Calculated properties

According to optB86b-vdW, Os3O3Br4Cl2 [Immm] has a ΔH_f of -0.6 eV atom⁻¹.
According to r2SCAN+rVV10 with independent particles and r2SCAN+rVV10's gap, where absorption reaches 1 per μm, demicheleite-(Br) (BiSBr) [Pnma] (remark: by direct transitions alone, 0.09 eV above the indirect gap) has a photon energy at which the absorption coefficient reaches 1 μm⁻¹ of 2.36 eV.
At the r2SCAN+rVV10 level, MnPSe3 [No. 148] shows a density ρ of 4.58 g/cc, an energy relative to competing phases of -61 meV atom⁻¹ and a cohesive energy of 3.53 eV atom⁻¹.
At the HSE06 level, SbIBr2Cl8 [No. 2] shows a calculated direct gap E_g^dir of 2.63 eV.
At the GGA-PBEsol level, RhNiAl2 [P4/mmm] shows a density of states within about 0.2 eV of the Fermi energy of 0.414 states/eV per atom, a mean Fermi velocity ⟨v_F⟩ of 4.836 10⁵ m/s, a G_VRH of 85.85 GPa, an aggregate Young's modulus Y (VRH) of 223.9 GPa, an elastic stiffness coefficient c11 of 265.7 GPa and an elastic stiffness coefficient c12 of 146.3 GPa.
At the a symmetry test for polarity (on r2SCAN's structure) level, YLiF4 [No. 125] shows an ideal switching field of 0.0 MV/cm.
At the r2SCAN+rVV10 level, RbMn2PSe [I4mm] shows a conduction-band effective mass of 1.46 m_0.
Experimentally, unstrained TiBaO3 (P4mm) has an electron mass of 6.5 m_e. According to r²SCAN, rhombohedral TiBaO3 [No. 160] (-3% [0001] uniaxial strain) (remark: doubtful: the result may have an error that comes from the set-up or the analysis) has a conduction-band effective mass of 1.12 m_0.
According to r²SCAN, ScGeB [No. 109] has a ΔH_f of -0.5 eV atom⁻¹.
According to SevenNet-l3i5 (machine-learned potential), TaRuCo2 [P4/mmm] has a min. optical phonon freq. at Γ (imag. as negative) of 66.49 cm-1.
At the r2SCAN+U level, LiNiF4 [Cmm2] shows a magnetic moment per atom of 0.0 μB per atom.
According to r2SCAN+rVV10, TlAsCl4 [No. 2] has a density ρ of 4.09 g/cc, an energy relative to competing phases of 39 meV atom⁻¹ and a cohesive energy of 2.75 eV atom⁻¹.
At the r²SCAN level, AuPdMn [No. 44] shows a density ρ of 12.59 g/cc, an energy relative to competing phases of 21 meV atom⁻¹, a cohesive energy of 3.97 eV atom⁻¹ and a total DOS at the Fermi energy of 0.31 per eV per atom.
At the LDA level, LiAlH4 [I41/a] (compare: structure) shows a calculated Kohn–Sham gap in the local-density approximation (LDA) of 3.38 eV.
At the r2SCAN+rVV10 level, TaTlOCl4 [No. 12] shows a magnetic moment per atom of 0.0 μB per atom.
At the a learned potential, which relaxed it where DFT didn't level, K3Cu5Se4 [I-4] shows an average atomic volume at the MLIP-relaxed geometry of 24.12 Å3/atom, a MLIP formation energy of the MLIP-relaxed structure of -0.594 eV atom⁻¹ and a MLIP hull distance at the MLIP-optimized geometry of 113 meV atom⁻¹.
At the HSE06 level, RbLa3Au2O6 [R-3m] shows a volume of 19 Å3/atom.
At the VASP (PBE+U) level, Sr in Al26Ga10N36 shows an energy level above the valence-band maximum (VBM) of 1.317 eV, a log10 of the capture coefficient for holes of -9.37 cm³/s, a peak temperature in the DLTS spectrum of 679 K and an electron capture coefficient (radiative) of 0.0746 10⁻¹³ cm³/s.
At the PBE+D3(BJ) level, an ultrathin sheet of GaInSSe (two monolayers stacked with a 180° twist, selenium over hollow sites) shows a calculated minimum direct band gap of 1.139 eV.
Experimentally, K2O2 (Cmce) has a highest zone-centre phonon of 762 cm⁻¹ (powder, Raman). According to r2SCAN+rVV10, K2O2 [No. 64] (remark: without LO-TO splitting) has a top zone-centre optical mode of 845 cm-1.
According to r2SCAN+U, MnFeF6 [P21/c] has a largest site-resolved magnetic moment of 4.08 Bohr magnetons, a volume magnetization μ_0M of 0.00 T and an energy of the lowest non-ferromagnetic order relative to the ferromagnetic state of -38.1 meV per magnetic atom.
According to r²SCAN, Ga5Au3Y2 [No. 115] has an energy relative to competing phases of 46 meV atom⁻¹.
At the MACE-MPA-0 (machine-learned potential) level, NiRhRu2 [No. 156] shows a bulk elastic modulus of 265 GPa.
At the r2SCAN+D3(BJ) level, an ultrathin sheet of W2MoS6 [No. 8] (1-layer) shows an energy of cleavage of 0.5 J/m².
At the GGA-PBEsol level, HgRuBaGe [No. 129] shows a magnetic moment per atom of 0.0 μB per atom.
According to r²SCAN, LiAlSn [P63mc] has an energy relative to competing phases of 11 meV atom⁻¹ and a total DOS at the Fermi energy of 0.02 per eV per atom.
At the r²SCAN level, Ca2CdIn [Fm-3m] shows a solar-weighted absorptance of a planar surface of 35 %, a plasmonic FOM (−Re ε/Im ε) at 555 nm of 0.35, a reflectance (555 nm) of 55 %, a T_vis (daylight, 10 nm thick film) of 32 % and a reflectance contrast between polarisations at 555 nm of 0 points.
At the r²SCAN level, GaPtY [No. 62] shows a density ρ of 10.07 g/cc, an energy relative to competing phases of -74 meV atom⁻¹, a cohesive energy of 5.42 eV atom⁻¹ and a total DOS at the Fermi energy of 0.52 per eV per atom.
At the r²SCAN level, Co2Ba2CsF9 [No. 160] shows a calculated band gap of 2.0 eV.
According to HSE (33% exact exchange) defect energies with PBEsol corrections in mass action, GaAs doped to 10^17.4 cm⁻³ with zinc, grown at 700 °C in 10^−1 bar of hydrogen with the anion chemical potential a fraction 0.38 of the way from the anion-poor to the anion-rich limit, and subsequently annealed at 400 °C has a log₁₀ of the free-hole density n_h in cm⁻³ of 17.36.
At the GGA-PBEsol level, B2PN [Cm] shows a density ρ of 3.209 g/cc, an average distance from each atom to its closest neighbor of 1.693 Å, a unit-cell parameter a of 10.64 Å, a length of lattice vector b of 2.877 Å, a lattice parameter c of 5.035 Å and a ∠(a, c) of the conventional cell of 116.6 deg.
At the r2SCAN+rVV10 level, Cu10Gd5Ge3Si7 [No. 107] shows a density ρ of 7.66 g/cc, an energy relative to competing phases of 0 meV atom⁻¹, a cohesive energy of 4.96 eV atom⁻¹ and a total DOS at the Fermi energy of 0.25 per eV per atom.